{"compound": "L12 TiAl3", "space_group": "Pm-3m", "system": "-0.5% uniaxial strain along [110]", "method": "DFT-HSE06", "remark": "without LO-TO splitting", "highest-frequency Γ mode without LO–TO splitting [cm^-1]": 357}
{"compound": "Sn2GeS4", "space_group": "Cm", "method": "r²SCAN+rVV10 shifted to the HSE06 gap", "long-wavelength refractive index": 2.93, "high-frequency dielectric constant ε_∞": 8.59, "refractive index n (λ = 589 nm)": 3.64, "long-wavelength birefringence": 0.720, "birefringence Δn at 589 nm": 1.658, "E_onset (direct absorption, α = 1/μm) [eV]": 1.61}
{"compound": "(110)-oriented WMo2O6 surface", "space_group": "No. 136", "method": "DFT-r2SCAN", "E_vac − E_F [eV]": 4.98}
{"compound": "(11-20)-oriented Co2Pd2Ni surface", "space_group": "No. 160", "system": "6.5 Å thin film", "method": "DFT-PBEsol", "E_vac − E_F [eV]": 4.65}
{"compound": "Li2Te", "space_group": "No. 129", "experiment": "Li2Te (Fm-3m): volume = 22.93 Å³/atom (diffraction)", "method": "PET-OMAD-S (machine-learned potential)", "volume per atom [Å³/atom]": 20.8}
{"compound": "MgCd5S2Te4", "space_group": "P3m1", "method": "PET-MAD-S 1.6 (machine-learned potential)", "C44 [GPa]": 10.48, "Hill-averaged Poisson ratio": 0.357, "longitudinal sound speed in the polycrystalline material [km s⁻¹]": 3.438, "polycrystalline shear wave velocity [km s⁻¹]": 1.622, "Debye temperature (elastic) [K]": 172.3}
{"compound": "Mo2V2S7Te", "space_group": "No. 156", "system": "neutral Te antisite on the S site (Te_S) (site 6 of 7), 36-atom host supercell", "method": "HSE06+D3(BJ)", "spin polarisation in the vicinity of the Fermi level [%]": 36.14, "total spin moment per cell [μB]": 6.306, "largest on-site spin moment [μB]": 1.207}
{"compound": "BaGd2S4", "space_group": "No. 62", "method": "r²SCAN+rVV10 shifted to the HSE06 gap", "calculated absorption threshold measured from the band-gap energy [eV]": 0.58, "E_onset (direct absorption, α = 10/μm) [eV]": 3.78, "coefficient of direct absorption for 589 nm light [per μm]": 0.00, "ideal solar cell efficiency η (thickness L = 0.5 μm, direct absorption) [%]": 3.2}
{"compound": "Sc8Sn2Te", "space_group": "No. 12", "method": "DFT-r2SCAN", "shortest Sc–Te distance [Å]": 2.88, "shortest Sc–Sn distance [Å]": 2.96}
{"compound": "calciotantite (CaTa4O11)", "method": "r²SCAN shifted to the HSE06 gap", "n_o(589 nm)": 2.11, "refractive index for 589 nm light polarised parallel to the c-axis": 2.18}
{"compound": "chalcopyrite AgInS2", "space_group": "I-42d", "method": "DFT-r2SCAN", "large-polaron binding energy for holes [meV]": 26, "electron Fröhlich polaron binding energy [meV]": 12}
{"compound": "CoCu4In", "space_group": "F-43m", "method": "DFT-PBEsol", "remark": "not the ground state", "lowest zone-centre optic mode frequency (negative when imaginary) [cm^-1]": 59.45}
{"compound": "amorphous Ni68Si24Zr8", "method": "DFT-r2SCAN", "remark": "a learned potential made the glass", "mass density [g/cm³]": 7.664, "mean coordination number (MCN)": 12.037, "average bond distance [Å]": 2.539, "per-atom formation energy [eV atom⁻¹]": -0.427}
{"compound": "LiTlTiF6", "space_group": "No. 149", "method": "r²SCAN shifted to the HSE06 gap", "E_onset (direct absorption, α = 1/μm) [eV]": 5.00, "calculated absorption threshold measured from the band-gap energy [eV]": 0.10, "E_onset (direct absorption, α = 10/μm) [eV]": 5.11, "coefficient of direct absorption for 589 nm light [per μm]": 0.00, "ideal solar cell efficiency η (thickness L = 0.5 μm, direct absorption) [%]": 0.0}
{"compound": "Ta2As3P", "space_group": "No. 12", "system": "Pb replacing As (Pb_As) (8-fold site), 1-in-18 replacement", "method": "DFT-r2SCAN", "unit-cell parameter a [Å]": 9.345, "cell parameter along the b axis [Å]": 3.406, "lattice constant c [Å]": 13.44, "mean distance between the dopant and its 8 nearest neighbours [Å]": 2.951, "ΔV_atom/V_atom [%]": 1.291}
{"compound": "Ac2AsH2I", "space_group": "No. 164", "method": "DFT-r2SCAN", "shear modulus [GPa]": 35.5, "elastic modulus (E) [GPa]": 85.8, "Poisson's ratio": 0.21, "ρ [g/cm³]": 7.35, "bulk modulus [GPa]": 48.5, "A^U": 0.17}
{"compound": "ScIrCuSi2", "space_group": "No. 119", "method": "DFT-r2SCAN", "Re(ε) at 633 nm": -0.93, "absorptive part ε_2 of the complex permittivity for 633 nm light": 16}
{"compound": "tetragonal SnO(001)/cubic MgSc2S4(100) interface", "method": "r²SCAN+rVV10 with HSE06 band edges", "hole barrier from the film into the substrate [eV]": 2.31, "electron barrier from the substrate into the film [eV]": -0.05}
{"compound": "Cs2Rh2NiS4", "space_group": "No. 69", "method": "MACE-MPA-0 (machine-learned potential)", "remark": "doubtful: it relaxed to a cell whose proportions differ from the given one's by over 8%", "volume per atom [Å³/atom]": 27.5}
{"compound": "TaCu5", "space_group": "P4/mmm", "method": "PET-OMat-S (machine-learned potential)", "compression modulus [GPa]": 147}
{"compound": "KGaGe", "space_group": "No. 194", "method": "EV93", "electron effective mass m* [m_e]": 0.36}
{"compound": "Ru4RhNi", "space_group": "No. 156", "system": "P = 5 GPa", "method": "DFT-HSE06", "volume per atom [Å³/atom]": 12.7}
{"compound": "YIrPdGe2", "space_group": "No. 119", "method": "DFT-r2SCAN", "compression modulus [GPa]": 139}
{"compound": "SrIn2S4", "space_group": "No. 70", "system": "N replacing S (N_S), 32h position, fractional coordinates 0.01, 0.0, 0.16, optimal growth conditions for forming this defect", "method": "r²SCAN+rVV10 with HSE06 band edges", "ΔH_f (E_F = E_VBM + E_g/2) [eV]": 2.80}